- rock-salt LaP (space group Fm-3m): r²SCAN, quasi-harmonic to first order, at constant pressure, with the electrons' part, if any constant-pressure heat capacity C_p at 300 K computed with the r2SCAN functional 47.8 J/(mol K) [experiment: heat capacity 44.36 J/(mol K) (single crystal, 300 K, relaxation calorimetry)]
- Co2 In1 Nd2 (space group Cmmm): r²SCAN, quasi-harmonic to first order, at constant pressure, with the electrons' part, if any constant-pressure heat capacity C_p at 300 K computed with the r2SCAN functional 124.0 J/(mol K)
- Li1 N2 Na1 (space group Pnma): r²SCAN, quasi-harmonic to first order, at constant pressure, with the electrons' part, if any constant-pressure heat capacity C_p at 300 K computed with the r2SCAN functional 82.4 J/(mol K)
- Zr3NbC4 (space group R-3m): r²SCAN, quasi-harmonic to first order, at constant pressure, with the electrons' part, if any constant-pressure heat capacity C_p at 300 K computed with the r2SCAN functional 153.6 J/(mol K)
- 4H-AlN: r²SCAN, quasi-harmonic to first order, at constant pressure, with the electrons' part, if any constant-pressure heat capacity C_p at 300 K computed with the r2SCAN functional 30.0 J/(mol K) [experiment: AlN (wurtzite, P63mc): heat capacity 30.1 J/(mol K) (298 K)]
- Bi2 K3 Na3 (space group P-4m2): r²SCAN+rVV10, quasi-harmonic to first order, at constant pressure, with the electrons' part, if any constant-pressure heat capacity C_p at 300 K computed with the r2SCAN functional 206.4 J/(mol K)
- Ir2 Mg1 O4 (space group Fd-3m): r²SCAN, quasi-harmonic to first order, at constant pressure, with the electrons' part, if any constant-pressure heat capacity C_p at 300 K computed with the r2SCAN functional 131.6 J/(mol K)
- CrB-type NbB: r²SCAN, quasi-harmonic to first order, at constant pressure, with the electrons' part, if any constant-pressure heat capacity C_p at 300 K computed with the r2SCAN functional 37.2 J/(mol K)
- Ir2 Pd1 Sc4 (space group I4/mmm): r²SCAN, quasi-harmonic to first order, at constant pressure, with the electrons' part, if any constant-pressure heat capacity C_p at 300 K computed with the r2SCAN functional 170.1 J/(mol K)
- AlSbO4 (space group Pbcn): r²SCAN, quasi-harmonic to first order, at constant pressure, with the electrons' part, if any constant-pressure heat capacity C_p at 300 K computed with the r2SCAN functional 101.4 J/(mol K)
- BaMg2O3 (space group Immm): r²SCAN, quasi-harmonic to first order, at constant pressure, with the electrons' part, if any constant-pressure heat capacity C_p at 300 K computed with the r2SCAN functional 122.4 J/(mol K)
- Ge1 In2 N4 Zn1 (space group I-42m): r²SCAN, quasi-harmonic to first order, at constant pressure, with the electrons' part, if any constant-pressure heat capacity C_p at 300 K computed with the r2SCAN functional 150.4 J/(mol K)
- spinel MgRh2O4: r²SCAN, quasi-harmonic to first order, at constant pressure, with the electrons' part, if any constant-pressure heat capacity C_p at 300 K computed with the r2SCAN functional 128.8 J/(mol K)
- Mn1 Pd2 (space group Pnma): r²SCAN, quasi-harmonic to first order, at constant pressure, with the electrons' part, if any constant-pressure heat capacity C_p at 300 K computed with the r2SCAN functional 73.8 J/(mol K)
- WC-type VN: r²SCAN, quasi-harmonic to first order, at constant pressure, with the electrons' part, if any constant-pressure heat capacity C_p at 300 K computed with the r2SCAN functional 33.4 J/(mol K) [experiment: VN (Fm-3m): heat capacity 38 J/(mol K) (298.16 K, low-temperature calorimetry)]
- Ba1 Rb1 Sb1 (space group P63/mmc): r²SCAN, quasi-harmonic to first order, at constant pressure, with the electrons' part, if any constant-pressure heat capacity C_p at 300 K computed with the r2SCAN functional 76.5 J/(mol K)